Experimental results

| compound | conventional cell volume [Å³], measured |
|---|---|
| NiH12C4S2N6 (P21/c, Z = 2, 150 K, diffraction) | 471 |
| V2CdP2O9 (Pnma, Z = 4, diffraction) | 655 |